ZnZrHf2 (P4mm, no. 99) by r2SCAN → states at Fermi level with spin-orbit coupling 0.91 per eV per atom, cohesive energy with spin-orbit coupling 4.91 eV/atom
rhombohedral graphite (C) (R-3m), dilute Ge solute by r²SCAN+rVV10 (remark: it replaces C) → heat of solution from its element 5.71 eV, heat of solution at saturation 5.71 eV, change of volume 10.3 Å³ per solute atom, strongest binding with a neighbouring vacancy 7.49 eV
CaSnN2 (R-3m) by HSE06 → computed least direct gap 2.83 eV, computed band gap with spin-orbit coupling 2.77 eV, computed least direct gap with spin-orbit coupling 2.83 eV; vs experiment: band gap = 2.3 eV (UV-vis diffuse reflectance)
BaSb2Se4 (P21/c, no. 14), barium vacancy (VBa), 4e site (0.16, 0.19, 0.11) by HSE06 → transition level above valence band (+2/0) 0.13 eV, transition level below conduction band (+2/0) 1.51 eV, transition level above valence band (0/-2) 0.45 eV, transition level below conduction band (0/-2) 1.20 eV
Li6NICl2 (C2/m, no. 12) by r2SCAN → energy above hull 25 meV/atom, cohesive energy 3.08 eV/atom, density 2.27 g/cm³, formation energy with spin-orbit coupling -1.271 eV/atom
Ti4TaRh3 (P4/mmm), on the lattice of Ti4TaCu3 by PBEsol (remark: without LO-TO splitting) → highest zone-center phonon frequency 278 cm-1
RbBeGaBr4 (P21/m) by r²SCAN+rVV10 → mean Bader charge (Rb) 0.86 e, mean Bader charge (Be) 1.69 e, mean Bader charge (Ga) 0.70 e, mean Bader charge (Br) -0.81 e
Gd2BaSi3O10 (P21/m, no. 11) by r2SCAN → Neel temperature 1.1 K, mean field temperature 5.6 K, Curie Weiss temperature -5.4 K, magnon bandwidth 0.37 meV, fastest magnon speed 0.16 km/s, slowest magnon speed 0.03 km/s
Cr8FeCo2CuS16 (R3m, no. 160) by r2SCAN → electrons per atom (filled shells, Cr 3d) 4.7, band centre from the valence band top (filled shells, Cr 3d) -2.43 eV, electrons per atom (filled shells, S 3p) 4.7, band centre from the valence band top (filled shells, S 3p) -3.50 eV
Nb2TaGe6 (C222, no. 21) by r2SCAN → states at Fermi level with spin-orbit coupling 0.43 per eV per atom
LaNI (C2/m, no. 12) by r²SCAN+rVV10 → exfoliation energy 14.4 meV/Å², exfoliation energy 36 meV/atom, exfoliation energy from a better stacking 14.7 meV/Å²
CuNb4Si (P4/mcc, no. 124) by r2SCAN → bulk modulus 193 GPa
SnRbK3GeAs4 (P1, no. 1) by LDA (remark: doubtful: it includes the strain energy of another functional's geometry) → formation energy -0.4 eV/atom
AuTiHf (P4/nmm, no. 129) by r2SCAN → states at Fermi level with spin-orbit coupling 0.54 per eV per atom
In2Rh3V (P4/mmm, no. 123) by r2SCAN → energy above hull 35 meV/atom, cohesive energy 4.76 eV/atom, density 10.48 g/cm³
Sn3Au2Sr2 (Cmcm, no. 63) by r2SCAN → interband ε2 (3 eV) 12, interband ε2 (5 eV) 5.7
Mo3Zn2O8 (P63mc, no. 186), phosphorus at the oxygen position (PO) by r²SCAN, against HSE06's band edges → defect's donor level, below the conduction-band bottom 2.07 eV, defect's acceptor level, above the valence-band top 1.40 eV, defect's deepest level, from the nearer band edge 1.40 eV, peak of the defect's emission 1.02 eV, defect's classical barrier to capture 0.52 eV
NiZrP2 (Pnma, no. 62) by r2SCAN → states at the Fermi level per eV per atom of its element (Zr 4d) 0.62, states at the Fermi level per eV per atom of its element (Ni 3d) 0.41, states at the Fermi level per eV per atom of its element (P 3p) 0.25
Ir4Ca3Ge4 (I-43m, no. 217) by r2SCAN → highest phonon frequency 314 cm-1, mean phonon frequency 155 cm-1, Debye temperature of the mean phonon frequency 298 K, widest phonon gap 66 cm-1, zero point energy 28.9 meV/atom, isochoric specific heat at 298 K 0.220 J/(g K); vs experiment: Debye temperature = 235 K (polycrystal, calorimetric, relaxation calorimetry)
AlGaNi4Ti2 (P-3m1, no. 164) by r2SCAN → interband ε2 (0.5 eV) 17, interband ε2 (0.75 eV) 20, interband ε2 (1 eV) 32, interband ε2 (1.25 eV) 17, interband ε2 (1.5 eV) 15, interband ε2 (2 eV) 29
Mg4BaGe2Si (P4/mmm, no. 123) by r2SCAN → nearest neighbours (Ge–Ge) 2.59 Å, nearest neighbours (Mg–Ge) 2.75 Å, nearest neighbours (Mg–Si) 2.79 Å, nearest neighbours (Ba–Ge) 3.51 Å
K2HgO2(001) on a SrAl4O7(110) substrate by r²SCAN+rVV10 → work of separation 1.22 J/m², shortest distance across 1.76 Å, interface dipole -2.57 eV
AlRh5Zr2B2 (P4/mbm, no. 127) by r2SCAN → absorption of a small sphere in water (400 to 700 nm) 13 μm²/μm³, absorption of a small sphere in water (700 to 1350 nm) 4.7 μm²/μm³
V2O3F (C2, no. 5) by r²SCAN+U → electron density of states mass 4.9 m_e, effective density of conduction states at 300 K 2.7e+20 per cm³, distance to the next conduction band of its spin 0.02 eV, distance to the conduction bottom of the other spin 1.17 eV, hole mass 9.0 m_e, hole density of states mass 9.9 m_e